Crystal, Symmetry, observed, Theory, K_0 [GPa]
La₂Te₂S, "Cmc2₁, no. 36", -, r2SCAN+rVV10, 51
LiCrO2, Pnma, "LiCrO2 (R-3m): bulk modulus = 161 GPa (powder, 300 K, synchrotron X-ray diffraction in a diamond anvil cell with neon)", r2SCAN+rVV10, 172